Values from experiment

- Cs2UCl4O2 (C2/m, 18 atoms per cell, 100 K, diffraction): unit cell volume (experimental) 514.4 Å³